Computed values

r2SCAN run on Al1 Mo1 O7 V1 (Pnma) finished: ΔE_f = -2.54 eV atom⁻¹
HSE06 run on Au1 Na2 P1 (Cmcm) finished: theoretical direct band gap = 0.81 eV, calculated density = 5.24 g/cc
r2SCAN run on P1 S2 Sc3 (Immm) finished: cell volume per atom = 18.2 Å^3/atom
r2SCAN+D4 run on Xe (Im3̄m) finished: cell volume per atom = 64.0 Å^3/atom
r2SCAN run on F15 Sc1 Zr3 (R3̄c), at 300 K finished: phonon frequency at 50% of cumulative κ_lat (grain size 100 nm) = 86 cm⁻¹, phonon frequency at 90% of cumulative κ_lat (grain size 100 nm) = 242 cm⁻¹
r2SCAN run on (102)-oriented Nb1 Si1 V2 surface (P4₂/mmc) finished: electron work function = 4.18 eV
r2SCAN run on Heusler MnPd₂Sn finished: cell volume per atom = 16.3 Å^3/atom; vs experiment: volume = 16.25 Å³/atom (diffraction)
r2SCAN+rVV10 run on As4 Hg1 In4 Se1 (R3m), at 300 K finished: κ_L ∥ a (within one 100 nm grain) = 2.8 W/(m K), intragrain lattice thermal conductivity along b for a grain size of 100 nm = 2.8 W/(m K), grain-interior phonon thermal conductivity parallel to c at 100 nm grain size = 0.79 W/(m K)
r2SCAN run on C1 Mo1 Si2 W1 Y2 (Cm) finished: DOS at E_F with SOC = 0.24 per eV per atom
SevenNet-l3i5 (machine-learned potential) run on Ge2 Ni1 Pd2 Pt1 (P4̄m2) finished: cell volume per atom = 15.1 Å^3/atom
r2SCAN run on F8 K2 Ti1 (C2/m) finished: energy above the convex hull = 24 meV atom⁻¹, energy of cohesion = 4.10 eV atom⁻¹, calculated density = 2.61 g/cc
r2SCAN run on O5 Sr2 Ti2 (Cmmm) finished: paramagnetic Curie temperature θ_p = 369 K
r2SCAN run on thortveitite-type Ca2As2O7 (C2/m) finished: C11 = 169 GPa, C12 = 50.4 GPa, C13 = 65.0 GPa, C22 = 122 GPa, C23 = 80.4 GPa, C33 = 124 GPa
r2SCAN with HSE06's shift run on glassy Te₆₃Se₂₇Ge₁₀ (remark: a learned potential made the glass) finished: refractive index at 1550 nm = 4.199
HSE06 run on (NH4)2Pb2BiTe3F3 (R3m) finished: theoretical direct band gap = 1.74 eV
HSE06 run on RbVN2 (Fd-3m), neutral V vacancy, 32-atom cell finished: theoretical maximum bandgap in the neighbourhood of the Fermi energy = 0.635 eV, theoretical E_LUMO − E_HOMO = 0.000 eV, net μ_spin per cell = 5 Bohr magnetons, largest single-site spin moment (m_max) = 0.476 Bohr magnetons
r2SCAN+rVV10 run on Cs4MgI6 (Im-3m) finished: net spin moment = 0.00 μB/atom
r2SCAN with spin–orbit coupling run on ordered Bi₂Te₁.₅Se₁.₅ (R3m) (remark: The undoped crystal's own electrons and holes change the coefficient by 10 μV/K or more up to 10¹⁹ per cm³ at 300 K, up to 10²⁰ at 600 K and up to 10²⁰ at 900 K, and the second set's often at heavier doping and lower temperature too. Those values hang on the gap, and on giving electrons and holes the same relaxation time. r2SCAN usually makes a gap too narrow. HSE06 gives these bands a gap of 0.17 eV) finished: undoped Seebeck coefficient at 300 K in the density-of-states scattering model = -188 μV K⁻¹, undoped Seebeck coefficient at 600 K in the density-of-states scattering model = -158 μV K⁻¹, undoped Seebeck coefficient at 900 K in the density-of-states scattering model = -131 μV K⁻¹
r2SCAN+rVV10 run on rubidium iodide (100) (Fm3̄m)/barium iodide (100) (Pnma) junction finished: work of separation per unit area = 0.232 J/m2, shortest nearest-neighbor distance across the interface = 3.44 Å, interface dipole Δ = -0.981 eV
r2SCAN run on Ca1 Cu1 F8 Hg2 (P1̄) finished: electron effective mass along a direction 15° from [11̄0] = 0.60 m_0, electron effective mass along a direction 15° from [111] = 1.1 m_0, electron effective mass along a direction 7° from [111̄] = 1.6 m_0
HSE06 run on monoclinic ZrO₂ (P2₁/c), Mg_Zr-La_Zr finished: binding energy E_b for La_Zr⁻ + Mg_Zr²⁻ → (La_Zr–Mg_Zr)³⁻ (energy released on pairing) = -0.12 eV
r2SCAN+rVV10 with HSE06 band edges run on I4/mmm La2BiO2(101) on F-43m CdS(110) (remark: this method failed a lab check: a barrier's change between two metals on one substrate) finished: E_c − E_F at the interface = 0.641 eV, E_F − E_v at the interface = 1.47 eV
r2SCAN+rVV10 run on Bi₃CmS₆ (P2₁/m) finished: conduction-band density-of-states effective mass = 0.78 m_0, N_C (300 K) = 1.7e+19 per cm³, energy separation to the next conduction band of the same spin = 0.39 eV, effective mass (holes) = 1.2 m_0, hole DOS mass m_dh = 1.5 m_0, effective density of states in the valence band at 300 K = 4.6e+19 per cm³
WC run on Ba1 Ge3 O4 (P6̄2c) finished: CBM effective mass = 0.46 m_0